Calculated properties

When inverse perovskite BaLiF<sub>3</sub> (at 2 GPa) is calculated with rev-vdW-DF2, the cell volume per atom is 12.5 Å3/atom.
When B2 AgMg is calculated with PET-MAD-S 1.6 (machine-learned potential), the cell volume per atom is 18.0 Å3/atom. In the lab, AgMg (Pm-3m) shows a volume of 17.64 Å³/atom (diffraction).
When NaCl-type HfC is calculated with r2SCAN, the cell volume per atom is 12.6 Å3/atom.
We ran PET-OMAD-S (machine-learned potential) on Cs2AgBiCl6 double perovskite (space group Fm-3m) and found that its cell volume per atom is 30.4 Å3/atom. As measured, it has a volume of 31.43 Å³/atom (293 K, diffraction).
We ran AM05 on face-centered cubic Ti and found that its cell volume per atom is 16.7 Å3/atom. When Ti (P63/mmc) is measured, the volume is 17.66 Å³/atom (diffraction).
We ran rev-vdW-DF2 on GaIBr<sub>4</sub>Cl<sub>4</sub> (space group P1) and found that its cell volume per atom is 32.6 Å3/atom.
When Rh2Th3B2N3 (space group I4/mmm) is calculated with r2SCAN, the cell volume per atom is 14.4 Å3/atom.
When Na3NCl6 (space group P-1) is calculated with r2SCAN, the cell volume per atom is 23.9 Å3/atom.
We ran r²SCAN+rVV10 on potassium lanthanum gold antimonide (KLaAuSb) (space group F-43m) and found that its cell volume per atom is 29.1 Å3/atom.
When Co2FeSb3O12 (space group I41md) is calculated with r²SCAN+U, the cell volume per atom is 10.9 Å3/atom.
When Ga<sub>2</sub>ScP<sub>2</sub>As (space group P-6m2) is calculated with PBE+D3(BJ), the cell volume per atom is 24.2 Å3/atom.
We ran r2SCAN on Al4HfZrC5 (space group R3m) (+1% biaxial strain in the (0001) plane) and found that its cell volume per atom is 12.1 Å3/atom.